Simulation summary

formula  space group  case  experiment  method  result
Ag<sub>2</sub>HgSiSe<sub>4</sub>  Pc, no. 7  -  -  HSE  calculated lowest direct bandgap 1.40 eV
Sr2CePtO6  P21/c  -  -  r²SCAN  calculated lowest direct bandgap 1.66 eV; calculated band gap with SOC 1.44 eV
sodium cobalt chloride Na<sub>6</sub>CoCl<sub>8</sub>  R-3m, no. 166  -  -  r2SCAN+U  calculated lowest direct bandgap 3.54 eV
Ba2YTaO6  C2/m  -  Ba2YTaO6 (Fm-3m): band gap 4.6 eV (powder, diffuse reflectance)  HSE  calculated lowest direct bandgap 5.08 eV; calculated band gap with SOC 5.02 eV; calculated smallest direct gap including spin–orbit coupling (SOC) 5.02 eV
Be2BPN4  Pc  -  -  HSE  calculated lowest direct bandgap 6.80 eV; theoretical density 3.35 g/cm³; decomposition energy (negative if stable) 27 meV/atom
KTP-type thallium titanyl phosphate  -  -  -  r2SCAN0  calculated lowest direct bandgap 5.01 eV
Na<sub>2</sub>Sc<sub>2</sub>Sb<sub>2</sub>O  I4/mmm, no. 139  -  -  HSE  calculated lowest direct bandgap 0.15 eV; calculated band gap with SOC 0.00 eV
RaCuAs  P63/mmc  -  -  HSE  calculated lowest direct bandgap 0.45 eV; calculated band gap with SOC 0.10 eV; calculated smallest direct gap including spin–orbit coupling (SOC) 0.39 eV
barium gallium tantalum oxide Ba<sub>4</sub>GaTaO<sub>8</sub>  Cmmm, no. 65  -  -  GW (G0W0 from r2SCAN)  calculated lowest direct bandgap 5.28 eV; Z(VBM) 0.76; quasiparticle residue at the bottom of the conduction band 0.85; calculated band gap with SOC 5.26 eV; calculated smallest direct gap including spin–orbit coupling (SOC) 5.26 eV
SD-Li<sub>2</sub>PO<sub>2</sub>N  -  -  -  r²SCAN  calculated lowest direct bandgap 6.57 eV
Ca5Si2Te2  Cmce  -  -  HSE  calculated lowest direct bandgap 1.63 eV; calculated band gap with SOC 1.46 eV; calculated smallest direct gap including spin–orbit coupling (SOC) 1.63 eV
calcium lanthanum uranium sulfide Ca<sub>2</sub>LaUS<sub>6</sub>  R3, no. 146  -  -  HSE  calculated lowest direct bandgap 2.82 eV
SrCr<sub>2</sub>(SeO<sub>3</sub>)<sub>4</sub>  P2/m, no. 10  -  -  HSE  calculated lowest direct bandgap 4.76 eV
C6H6N10O10  P21/c  -  -  HSE  calculated lowest direct bandgap 2.88 eV; calculated band gap with SOC 2.88 eV
barium molybdenum fluoride BaMoF<sub>6</sub>  P-1, no. 2  -  -  HSE  calculated lowest direct bandgap 2.29 eV
barium manganese fluoride BaMnF<sub>5</sub>  P2<sub>1</sub>2<sub>1</sub>2<sub>1</sub>, no. 19  -  -  HSE  calculated lowest direct bandgap 3.76 eV; calculated band gap with SOC 3.75 eV
Ag1 F4 Mn1  P2₁/c, No. 14  -  -  HSE  calculated lowest direct bandgap 3.04 eV
Zn<sub>4</sub>SiN<sub>4</sub>  P4<sub>2</sub>/nmc, no. 137  -  -  r²SCAN  calculated lowest direct bandgap 0.89 eV
C14H8Cl2N2O  P-1  -  -  HSE  calculated lowest direct bandgap 4.14 eV; calculated band gap with SOC 3.97 eV
rubidium strontium tin sulfide Rb<sub>2</sub>SrSn<sub>2</sub>S<sub>4</sub>  C2/m, no. 12  -  -  HSE  calculated lowest direct bandgap 1.46 eV; calculated band gap with SOC 1.35 eV; calculated smallest direct gap including spin–orbit coupling (SOC) 1.45 eV
RbTlTeCl<sub>6</sub>  P-31c, no. 163  -  -  r2SCAN+rVV10  calculated lowest direct bandgap 2.49 eV; calculated band gap with SOC 2.03 eV
magnesium iron oxide Mg<sub>2</sub>Fe<sub>7</sub>O<sub>12</sub>  C2/c, no. 15  -  -  r2SCAN+U  calculated lowest direct bandgap 1.05 eV
lithium gallium silicide LiGaSi  F-43m, no. 216  -  -  HSE  calculated lowest direct bandgap 2.14 eV
Pb<sub>5</sub>S<sub>2</sub>I<sub>6</sub>  C2/m, no. 12  on the r2SCAN+rVV10 structure  optical gap 2.0 eV (single crystal, 298 K, approximate value, reflectance)  G0W0 from r2SCAN, plus r2SCAN's shift by spin-orbit coupling  calculated lowest direct bandgap 2.32 eV
cerium cadmium bromide CeCdBr<sub>6</sub>  C2/m, no. 12  -  -  HSE  calculated lowest direct bandgap 2.31 eV; calculated band gap with SOC 2.10 eV; calculated smallest direct gap including spin–orbit coupling (SOC) 2.12 eV
KCu(SO<sub>4</sub>)<sub>2</sub>  P-1, no. 2  -  -  HSE  calculated lowest direct bandgap 2.15 eV; calculated band gap with SOC 2.12 eV
lithium calcium fluoride LiCa<sub>4</sub>F<sub>10</sub>  C2/m, no. 12  -  -  HSE  calculated lowest direct bandgap 3.74 eV
AgC5O3NH4S  C2  -  -  HSE  calculated lowest direct bandgap 3.77 eV; calculated band gap with SOC 3.70 eV
sodium zirconium fluoride Na<sub>5</sub>Zr<sub>2</sub>F<sub>13</sub>  C2/m, no. 12  -  -  GW (G0W0 from r2SCAN)  calculated lowest direct bandgap 11.33 eV; Z(VBM) 0.80; quasiparticle residue at the bottom of the conduction band 0.85; calculated band gap with SOC 11.31 eV; calculated smallest direct gap including spin–orbit coupling (SOC) 11.33 eV
Hg<sub>2</sub>CdSeS<sub>2</sub>  Cmc2<sub>1</sub>, no. 36  -  -  HSE  calculated lowest direct bandgap 0.83 eV; calculated band gap with SOC 0.79 eV
SrCa5P4  C2/m  -  -  HSE  calculated lowest direct bandgap 1.43 eV; calculated band gap with SOC 1.24 eV
thallium indium gallium telluride Tl<sub>2</sub>InGaTe<sub>4</sub>  I-42m, no. 121  -  Tl2InGaTe4 (alloy, I4/mcm): band gap 0.85 eV (thermal gap from resistivity and Hall carrier density)  r2SCAN+rVV10  calculated lowest direct bandgap 0.85 eV; calculated band gap with SOC 0.59 eV